{"formula": "MgZn3(CO3)4", "sg": "R-3", "xc": "DFT (r2SCAN)", "mean phonon frequency (Mg) [cm-1]": 312, "mean phonon frequency (Zn) [cm-1]": 165, "mean phonon frequency (C) [cm-1]": 1024, "mean phonon frequency (O) [cm-1]": 543}
{"formula": "SrMg2P2O8", "sg": "R3m", "xc": "r2SCAN-L", "remark": "doubtful", "hole mass (harmonic mean over directions) [m_e]": 4.447}
{"formula": "LiBeP", "sg": "P-6m2", "xc": "DFT (PBEsol)", "lowest optical phonon at the zone centre (negative if imaginary) [cm⁻¹]": 216.9}
{"formula": "F6MgO2V2", "sg": "#5", "xc": "r2SCAN+U", "quadrupole coupling size (V) [MHz]": 2.93, "highest NQR line (V) [MHz]": 0.591, "field gradient Vzz (O) [×10²¹ V/m²]": -1.21, "field gradient's asymmetry (O)": 0.57, "quadrupole coupling size (O) [MHz]": 0.746, "highest NQR line (O) [MHz]": 0.212}
{"formula": "SrTa2O6", "sg": "C2/m", "measured": "SrTa2O6 (orthorhombic, Pnma): band gap 4.4 eV", "xc": "GW (G0W0 from r2SCAN)", "calculated band gap [eV]": 6.71}
{"formula": "cerium tetrabromide (CeBr4)", "sg": "#13", "xc": "r2SCAN+rVV10", "electrons per atom (filled shells, Ce 5d)": 2.0, "electrons per atom (filled shells, Ce 4f)": 1.0, "band centre from the valence band top (filled shells, Ce 4f) [eV]": -0.77, "electrons per atom (filled shells, Br 4p)": 5.2, "band centre from the valence band top (filled shells, Br 4p) [eV]": -1.27}
{"formula": "Al2Br8Eu", "sg": "#13", "xc": "hybrid DFT (HSE06)", "calculated least direct gap [eV]": 3.66}
{"formula": "C14H11ClN2OS", "sg": "#2", "xc": "r2SCAN+rVV10 shifted to the HSE06 gap", "onset of direct absorption at 1 per μm [eV]": 3.61, "calculated onset above band gap [eV]": 0.23, "onset of direct absorption at 10 per μm [eV]": 4.05, "direct absorption at 589 nm [per μm]": 0.00, "efficiency of an ideal solar cell 0.5 μm thick by direct absorption [%]": 0.9}
{"formula": "Y10PN", "sg": "P2/m", "xc": "hybrid DFT (HSE06)", "volume [Å³/atom]": 29.3}
{"formula": "C20H16Cl2N2O4Zn2", "sg": "#2", "xc": "r2SCAN+rVV10 shifted to the HSE06 gap", "onset of direct absorption at 1 per μm [eV]": 4.48, "calculated onset above band gap [eV]": 0.01, "onset of direct absorption at 10 per μm [eV]": 4.53, "direct absorption at 589 nm [per μm]": 0.00, "efficiency of an ideal solar cell 0.5 μm thick by direct absorption [%]": 0.0}
{"formula": "AgCrO3F", "sg": "C2/m", "xc": "DFT (r2SCAN)", "volume [Å³/atom]": 14.7}
{"formula": "AsPRh", "sg": "#4", "xc": "DFT (r2SCAN)", "electrons per atom (filled shells, P 3p)": 3.4, "band centre from the valence band top (filled shells, P 3p) [eV]": -3.88}
{"formula": "magnesium hydroxyfluoride (Mg(OH)F)", "sg": "#62", "xc": "DFT (r2SCAN)", "isochoric specific heat at 298 K [J/(g K)]": 1.10}
{"formula": "AgInI4", "sg": "I-4", "xc": "r2SCAN+rVV10", "shear modulus [GPa]": 6, "Young's modulus [GPa]": 15}
{"formula": "AlGaSe2Te2Zn", "sg": "#1", "xc": "DFT (r2SCAN)", "remark": "signs depend on the cell's orientation", "second-harmonic coefficient (d12) [pm/V]": 4.66, "second-harmonic coefficient (d33) [pm/V]": 2.34, "second-harmonic coefficient (d13) [pm/V]": -2.31, "second-harmonic coefficient (d16) [pm/V]": -1.19}
{"formula": "potassium thioarsenate (K3AsS4)", "sg": "#62", "case": "(011) surface, S-terminated, with KS beneath", "xc": "r2SCAN+rVV10", "calculated gap at face [eV]": 2.53}
{"formula": "wurtzstannite copper zinc germanium sulfide", "case": "Cu vacancy", "xc": "hybrid DFT (HSE06)", "transition level above valence band (0/-1) [eV]": 0.09, "transition level below conduction band (0/-1) [eV]": 1.68}
{"formula": "Ca2F2Se", "sg": "#164", "xc": "GW (G0W0 from HSE06)", "calculated band gap [eV]": 5.00}
{"formula": "Co2Eu2O2SSe", "sg": "#156", "xc": "DFT (r2SCAN)", "mean Bader charge (Eu) [e]": 1.67, "mean Bader charge (Co) [e]": 0.83, "mean Bader charge (O) [e]": -1.34, "mean Bader charge (Se) [e]": -1.10, "mean Bader charge (S) [e]": -1.22}
{"formula": "Ir2InB2", "sg": "Fddd", "xc": "DFT (r2SCAN)", "mean interband ε2 from 800 to 2500 nm": 14}
{"formula": "P42/nmc ZrO2(100) on F-43m ScNiSb(110)", "xc": "r2SCAN+rVV10", "work of separation [J/m²]": 1.53, "shortest distance across [Å]": 2.03, "interface dipole [eV]": -1.86}
{"formula": "Sr2InNbO6", "sg": "P21/c", "xc": "r2SCANh", "calculated least direct gap [eV]": 5.30}
{"formula": "B2CaO8Si2", "sg": "#62", "measured": "Debye temperature 723 K (single crystal, from elastic constants, mean sound speed from measured single-crystal elastic constants)", "xc": "DFT (r2SCAN)", "highest phonon frequency [cm-1]": 1214, "highest longitudinal phonon frequency at gamma [cm-1]": 1214, "mean phonon frequency [cm-1]": 584, "Debye temperature of the mean phonon frequency [K]": 1120, "widest phonon gap [cm-1]": 0, "zero point energy [meV/atom]": 108.6}
{"formula": "AuTa", "sg": "#129", "xc": "DFT (r2SCAN)", "wavelength (dip in reflectance) [nm]": 400, "reflectance (dip in reflectance) [%]": 48}
{"formula": "Au8Ni", "sg": "#139", "xc": "hybrid DFT (HSE06)", "calculated band gap [eV]": 0.00}
{"formula": "rock-salt YN", "sg": "Fm-3m", "case": "+3.6% shear strain between [001] and [110]", "xc": "SG4", "energy relative to the unstrained cell [meV/atom]": 7.273, "shear stress [GPa]": 4.523}
{"formula": "LaPt2Si2", "sg": "#129", "xc": "DFT (r2SCAN)", "mean Bader charge (La) [e]": 1.63, "mean Bader charge (Pt) [e]": -1.56, "mean Bader charge (Si) [e]": 0.74}
{"formula": "Fe2CoGe", "sg": "F-43m", "case": "dilute P solute", "xc": "DFT (r2SCAN)", "remark": "it replaces Ge; with a chemical potential of -0.03 eV for the replaced atom", "heat of solution from its element [eV]": -0.50}
{"formula": "BaCuO5Sm2", "sg": "#62", "measured": "a = 12.405, b = 5.744, c = 7.283 Å (diffraction, on the paper's own axes)", "xc": "hybrid DFT (HSE06)", "lattice constant a [Å]": 12.360, "lattice constant b [Å]": 5.746, "lattice constant c [Å]": 7.306}
{"formula": "Fr5I6Na", "sg": "#12", "xc": "r2SCAN+rVV10", "mean Bader charge (Fr) [e]": 0.81, "mean Bader charge (Na) [e]": 0.89, "mean Bader charge (I) [e]": -0.83}
{"formula": "IrOSr6", "sg": "#162", "case": "-0.8% uniaxial strain along [0001]", "xc": "DFT (r2SCAN)", "volume [Å³/atom]": 40.0}
{"formula": "BeCdSe2", "sg": "#33", "case": "native Se interstitial, in the growth that favours it most", "xc": "r2SCAN with HSE06 band edges", "formation energy with Fermi level in mid gap [eV]": 2.18}